First-principles data

rubidium fluoride (Rb₄F₇) (space group I23, no. 197) / r2SCAN meta-GGA / shear modulus: 5 GPa / elastic modulus: 15 GPa
potassium mercury iodide (K₂HgI₄) (space group P2₁, no. 4) / r2SCAN+rVV10 / shear modulus: 6 GPa / elastic modulus: 15 GPa
SeO₂ (selenious anhydride) (space group P1, no. 1) / r2SCAN+rVV10 / shear modulus: 10 GPa / elastic modulus: 26 GPa
rubidium iron nickel arsenide (RbFe₃Ni₂As₂) (space group R-3m, no. 166) / r2SCAN meta-GGA / shear modulus: 37 GPa / elastic modulus: 94 GPa
GdLuSc₂Al₄ intermetallic (space group P4/mmm, no. 123) / r2SCAN meta-GGA / shear modulus: 41 GPa / elastic modulus: 105 GPa
strontium bismuth telluride (SrBi₂Te₄) (space group R-3m, no. 166) / r2SCAN+rVV10 / shear modulus: 18 GPa / elastic modulus: 46 GPa
MgTiNbB6 (space group P-6m2) / r2SCAN meta-GGA / shear modulus: 229 GPa / elastic modulus: 520 GPa
Sr4N2Cl5 (space group Immm) / r2SCAN+rVV10 / shear modulus: 22 GPa / elastic modulus: 57 GPa
Ho2O3 (space group C2/m) / GGA-PBE / shear modulus: 66 GPa / elastic modulus: 173 GPa; vs lab value: Ho2O3 (Ia-3): shear modulus = 65.54 GPa (polycrystal, sonic resonance), Young's modulus = 175 GPa (powder, sonic resonance)
GdBeGa intermetallic (space group P-6m2, no. 187) / r2SCAN meta-GGA / shear modulus: 45.1 GPa / elastic modulus: 113 GPa
Na₃H(OH)₂ (space group Cccm, no. 66) / GGA-PBE / shear modulus: 9.3 GPa / elastic modulus: 24 GPa
LaLu3S6 (space group P21/m) / r2SCAN meta-GGA / shear modulus: 40 GPa / elastic modulus: 102 GPa
thallium gold sulfide (TlAuS) (space group Pnma, no. 62) / r2SCAN+rVV10 / shear modulus: 4.8 GPa / elastic modulus: 13.8 GPa
B2 ScMg, spin polarization neglected / r2SCAN meta-GGA / shear modulus: 33 GPa / elastic modulus: 82 GPa
ZrRh₆Si₃P (space group P-6m2, no. 187) / r2SCAN meta-GGA / shear modulus: 98 GPa / elastic modulus: 259 GPa
AlTiBO₅ (space group P2₁, no. 4) / r2SCAN meta-GGA / shear modulus: 121 GPa / elastic modulus: 305 GPa
SbAs₂ (space group P-3m1, no. 164) / r2SCAN meta-GGA / shear modulus: 22.3 GPa / elastic modulus: 54.9 GPa
Ti₃Os₂Ir intermetallic (space group P-3m1, no. 164) / r2SCAN meta-GGA / shear modulus: 127 GPa / elastic modulus: 327 GPa
barium magnesium fluoride (Ba₂MgF₆) (space group Cmce, no. 64) / r2SCAN meta-GGA / shear modulus: 36.3 GPa / elastic modulus: 92.7 GPa
SrEuNb2O6 (space group Fm-3m) / r2SCAN meta-GGA / shear modulus: 85 GPa / elastic modulus: 222 GPa
ScAlBC (space group P-3m1, no. 164) / r2SCAN meta-GGA / shear modulus: 151 GPa / elastic modulus: 353 GPa
gadolinium zirconium hydride (GdZrH₄) (space group P4/mmm, no. 123) / r2SCAN meta-GGA / shear modulus: 55 GPa / elastic modulus: 140 GPa
Sm₂CF₂ (space group P-3m1, no. 164) / r2SCAN meta-GGA / shear modulus: 68 GPa / elastic modulus: 172 GPa
CdSb (cadmium monoantimonide) (space group Pbca, no. 61) / r2SCAN+rVV10 / shear modulus: 22 GPa / elastic modulus: 57 GPa
Hf₃Co₂RhSn₃ intermetallic (space group P-62m, no. 189) / r2SCAN meta-GGA / shear modulus: 73 GPa / elastic modulus: 189 GPa
RbS (space group Cmce) / r2SCAN+rVV10 / shear modulus: 6 GPa / elastic modulus: 15 GPa
Hg₂O (dimercury oxide) (space group C2/c, no. 15) / r2SCAN+rVV10 / shear modulus: 10 GPa / elastic modulus: 29 GPa
Li₅Nd₄LuSe₂S₈ (space group R-3m, no. 166) / r2SCAN meta-GGA / shear modulus: 26 GPa / elastic modulus: 65 GPa
Re4P (space group P63/mmc) / GGA-PBE / shear modulus: 151 GPa / elastic modulus: 393 GPa
Co₃O₄ (cobaltosic oxide) (space group Fd-3m, no. 227) / r2SCAN+U / shear modulus: 89 GPa / elastic modulus: 235 GPa; vs lab value: shear modulus = 83.7 GPa (polycrystal, 295 K, resonant ultrasound spectroscopy), Young's modulus = 219 GPa (polycrystal, 295 K, resonant ultrasound spectroscopy)
cesium palladium fluoride (Cs₂PdF₄) (space group P4₂/mnm, no. 136) / r2SCAN+rVV10 / shear modulus: 7.7 GPa / elastic modulus: 20.5 GPa
Sc₂Au₂Pb intermetallic (space group P4/mbm, no. 127) / r2SCAN meta-GGA / shear modulus: 38 GPa / elastic modulus: 100 GPa